First-principles data

According to PBEsol, Bi2O2Se [I4/mmm] (at 2.5 GPa) has a lowest optical phonon at the zone centre (negative if imaginary) of 70.48 cm⁻¹, a mean linear thermal expansion coefficient at 300 K of 13.43 10⁻⁶/K, a thermal expansion coefficient across the c axis at 300 K of 12.31 10⁻⁶/K, a thermal expansion coefficient along the c axis at 300 K of 15.67 10⁻⁶/K, a mean Grüneisen parameter at 300 K of 1.894 and a heat capacity at constant pressure at 300 K of 114.05 J/(mol K). When Bi2O2Se (I4/mmm) at ambient pressure is measured, the linear thermal expansion coefficient is 28.2 10⁻⁶/K (along c, 298 to 398 K, X-ray diffraction). At the PET-OMAD-S (machine-learned potential) level, NiAs-type NiTe [P63/mmc] shows a lowest optical phonon at the zone centre (negative if imaginary) of 108.0 cm⁻¹, a mean linear thermal expansion coefficient at 300 K of 15.45 10⁻⁶/K, a thermal expansion coefficient across the c axis at 300 K of 11.22 10⁻⁶/K, a thermal expansion coefficient along the c axis at 300 K of 23.93 10⁻⁶/K, a mean Grüneisen parameter at 300 K of 2.226 and a heat capacity at constant pressure at 300 K of 49.76 J/(mol K). Measurements on it find a linear thermal expansion coefficient of 15 10⁻⁶/K (300 K) and a heat capacity of 12.554 cal/(mol K) (298 K). According to PBEsol, Ag1 Al1 S4 Si1 [No. 82] has a lowest optical phonon at the zone centre (negative if imaginary) of 67.35 cm⁻¹, a mean electronic relative permittivity of 6.061, a mean linear thermal expansion coefficient at 300 K of 9.010 10⁻⁶/K, a mean Grüneisen parameter at 300 K of 0.670, a heat capacity at constant pressure at 300 K of 150.01 J/(mol K) and an entropy at 298.15 K of 192.08 J/(mol K). At the PBEsol level, Mo1 Ta1 [No. 65] shows a lowest optical phonon at the zone centre (negative if imaginary) of 172.8 cm⁻¹, a mean linear thermal expansion coefficient at 300 K of 5.605 10⁻⁶/K, a mean Grüneisen parameter at 300 K of 1.688, a heat capacity at constant pressure at 300 K of 48.46 J/(mol K) and an entropy at 298.15 K of 64.80 J/(mol K). At the PET-OMAD-S (machine-learned potential) level, Mo1 Pd1 Ti2 [No. 225] shows a lowest optical phonon at the zone centre (negative if imaginary) of 188.3 cm⁻¹, a mean linear thermal expansion coefficient at 300 K of 8.886 10⁻⁶/K, a mean Grüneisen parameter at 300 K of 1.799, a heat capacity at constant pressure at 300 K of 94.20 J/(mol K) and an entropy at 298.15 K of 118.12 J/(mol K). At the PET-OMAD-S (machine-learned potential) level, S1 Se3 Sr4 [No. 123] shows a lowest optical phonon at the zone centre (negative if imaginary) of 48.70 cm⁻¹, a mean linear thermal expansion coefficient at 300 K of 16.31 10⁻⁶/K, a thermal expansion coefficient across the c axis at 300 K of 16.80 10⁻⁶/K, a thermal expansion coefficient along the c axis at 300 K of 15.35 10⁻⁶/K, a mean Grüneisen parameter at 300 K of 1.667 and a heat capacity at constant pressure at 300 K of 197.84 J/(mol K). At the PET-OMAD-S (machine-learned potential) level, Al2 As5 Ga2 In1 [No. 44] shows a lowest optical phonon at the zone centre (negative if imaginary) of 47.69 cm⁻¹, a mean linear thermal expansion coefficient at 300 K of 4.543 10⁻⁶/K, a mean Grüneisen parameter at 300 K of 0.529, a heat capacity at constant pressure at 300 K of 230.2 J/(mol K) and an entropy at 298.15 K of 332.6 J/(mol K). At the PBEsol level, ScSn2TaO6 [Amm2] shows a lowest optical phonon at the zone centre (negative if imaginary) of 62.77 cm⁻¹, a mean electronic relative permittivity of 6.217, a mean linear thermal expansion coefficient at 300 K of 3.991 10⁻⁶/K, a mean Grüneisen parameter at 300 K of 0.529, a heat capacity at constant pressure at 300 K of 203.8 J/(mol K) and an entropy at 298.15 K of 245.2 J/(mol K). According to PBEsol, Pd2AgAl [P4/mmm] has a lowest optical phonon at the zone centre (negative if imaginary) of 107.7 cm⁻¹, a mean linear thermal expansion coefficient at 300 K of 12.03 10⁻⁶/K, a mean Grüneisen parameter at 300 K of 2.155, a heat capacity at constant pressure at 300 K of 96.40 J/(mol K) and an entropy at 298.15 K of 134.88 J/(mol K). According to r2SCAN, Al3 Ta1 [No. 123] has a lowest optical phonon at the zone centre (negative if imaginary) of 91.69 cm⁻¹, a mean linear thermal expansion coefficient at 300 K of 10.88 10⁻⁶/K, a thermal expansion coefficient across the c axis at 300 K of 11.11 10⁻⁶/K, a thermal expansion coefficient along the c axis at 300 K of 10.40 10⁻⁶/K, a mean Grüneisen parameter at 300 K of 1.673 and a heat capacity at constant pressure at 300 K of 93.08 J/(mol K). In the lab, Al3 Ta1 (I4/mmm) shows a linear thermal expansion coefficient of 11.7 10⁻⁶/K. At the r2SCAN level, P2 Sr1 Tl2 [No. 194] shows a lowest optical phonon at the zone centre (negative if imaginary) of 23.89 cm⁻¹, a mean linear thermal expansion coefficient at 300 K of 13.11 10⁻⁶/K, a thermal expansion coefficient across the c axis at 300 K of 13.12 10⁻⁶/K, a thermal expansion coefficient along the c axis at 300 K of 13.07 10⁻⁶/K, a mean Grüneisen parameter at 300 K of 1.295 and a heat capacity at constant pressure at 300 K of 120.35 J/(mol K). At the PBEsol level, Al2 Ga1 P3 [No. 44] shows a lowest optical phonon at the zone centre (negative if imaginary) of 111.7 cm⁻¹, a mean electronic relative permittivity of 9.036, a mean linear thermal expansion coefficient at 300 K of 3.475 10⁻⁶/K, a mean Grüneisen parameter at 300 K of 0.524, a heat capacity at constant pressure at 300 K of 126.36 J/(mol K) and an entropy at 298.15 K of 138.00 J/(mol K).